r2SCAN run on NNiYb in #131 (remark: the magnetic order is undecided) finished: magnetic moment per atom = 0.00 μB/atom
PBEsol run on As₂Cd₂Sr in #164 finished: cell volume per atom = 25.1 Å³/atom
r2SCAN+rVV10 run on PrPdBi in F-43m (remark: 4f levels left out) finished: calculated smallest valence-to-conduction band separation at the same k-point = 0.61 eV
r2SCAN run on Ca₅GePd₂ in #63 finished: density = 3.78 g cm⁻³, energy relative to competing phases = 94 meV per atom, cohesive energy = 3.38 eV/atom, density of states at the Fermi energy = 0.55 per eV per atom
r2SCAN+rVV10 run on Ba2SrAg3Sb3 in P6322 finished: heat of formation = -0.90 eV/atom
PBEsol run on CPbSc₃ in #221 finished: cell volume per atom = 18.3 Å³/atom
r2SCAN+rVV10 run on Ba₂O₃Pd in #71 finished: magnetic moment per atom = 0.00 μB/atom
r2SCAN+U run on Mn₃O₄ in #141 finished: spontaneous magnetization = 0.00 T, ferromagnetic stabilization energy relative to the lowest competing magnetic order = -44 meV per magnetic atom; vs experiment: saturation magnetisation = 0.274 T (body-centred tetragonal, 0 K)
PBEsol run on AgGaPtRu in #216, on the lattice of RuPtAgAl finished: density of states within about 0.2 eV of the Fermi energy = 0.927 states/eV per atom, avg. Fermi velocity vF = 3.370 10⁵ m/s, direction-averaged Drude plasma frequency = 4.943 eV, direction-averaged ρλ = 7.927 10⁻¹⁶ Ω m²
HSE06+D3 run on NaLiThN2 in P-3m1 finished: magnetic moment per atom = 0.00 μB/atom
r2SCAN run on spinel Na₂O₄W finished: clamped-ion dielectric constant ε∞ for polaron modeling = 2.73, static dielectric constant used in the polaron calculation = 5.6, ⟨ħω_LO⟩ = 53 meV
PBEsol run on layered CoLiO₂, at 1.5 GPa finished: lattice parameter a = 2.808 Å, lattice parameter c = 13.75 Å, density = 5.193 g cm⁻³, ⟨dNN⟩ = 1.947 Å, shortest O nearest-neighbour distance = 1.905 Å, longest center-to-vertex distance in the O coordination polyhedron = 2.072 Å; vs experiment: CoLiO2 (layered rhombohedral (alpha-NaFeO2 type), R-3m) at ambient pressure: a = 2.814, c = 14.043 Å (hexagonal setting, powder XRD); CoLiO2 (layered rhombohedral, R-3m) at ambient pressure: density = 5.05 g/cm³
r2SCAN run on O₃U₂ in #164 finished: density = 11.50 g cm⁻³, cohesive energy = 7.05 eV/atom, density of states at the Fermi energy = 0.037 per eV per atom
PET-MAD-S 1.6 (machine-learned potential) run on zinc-blende ZnSe in F-43m, +1.6% biaxial strain in the (001) plane finished: wavenumber of the lowest-lying optical phonon at the Brillouin zone centre (negative if imaginary) = 203.0 cm⁻¹, lattice thermal conductivity at room temperature, averaged over x, y and z = 19.54 W/m-K, in-plane (⊥ c) lattice thermal conductivity at room temperature = 19.58 W/m-K, κL along the c axis at room temperature = 19.48 W/m-K, isotopically pure lattice thermal conductivity κ_pure at room temperature, averaged over x, y and z = 20.88 W/m-K; vs experiment: unstrained ZnSe (F-43m): thermal conductivity = 18 W/(m K) (polycrystal, CVD), thermal conductivity = 0.19 W/(cm K) (298 K)
r2SCAN run on GaGd₂LuO₆ in #36 finished: density = 8.12 g cm⁻³, energy relative to competing phases = 18 meV per atom, cohesive energy = 6.59 eV/atom
PBEsol run on AlNTi₂ MAX phase, at 10 GPa finished: intrinsic resistivity at 300 K = 14.9 uOhm cm; vs experiment: AlNTi2 (MAX phase, P63/mmc) at ambient pressure: resistivity = 35.002 μΩ cm (polycrystal, conductivity of a pellet)
r2SCAN+U run on HMnO₂ in #15 (remark: the magnetic order is undecided) finished: magnetic moment per atom = 1.00 μB/atom
PBE run on Pt in Fm-3m finished: bulk modulus = 250 GPa; vs experiment: bulk modulus = 276 GPa (fcc, 298 K, annealed)
HSE06 run on CuZnP in F-43m finished: static dielectric constant κ = 31.9
PBEsol run on rock-salt CZr in #225 finished: cell volume per atom = 12.7 Å³/atom; vs experiment: volume = 12.98 Å³/atom (298 K, diffraction)
r2SCAN+rVV10 run on CaGe₃Te₄ in #221 finished: conduction-band effective mass = 0.18 m_e
r2SCAN run on K₂MgS₄Sn in #10 finished: magnetic moment per atom = 0.00 μB/atom
PBE+D3(BJ) run on NbS₂Se₂Ta in #8, 2D sheet, 1 layer finished: cleaving energy = 0.55 J m-2
r2SCAN run on nickeline (NiAs) in P63/mmc, +1% biaxial strain in the (0001) plane finished: density of states within about 0.2 eV of the Fermi energy = 0.524 states/eV per atom, elastic strain energy = 2.395 meV per atom, ⟨σ∥⟩ (tension positive) = 2.622 GPa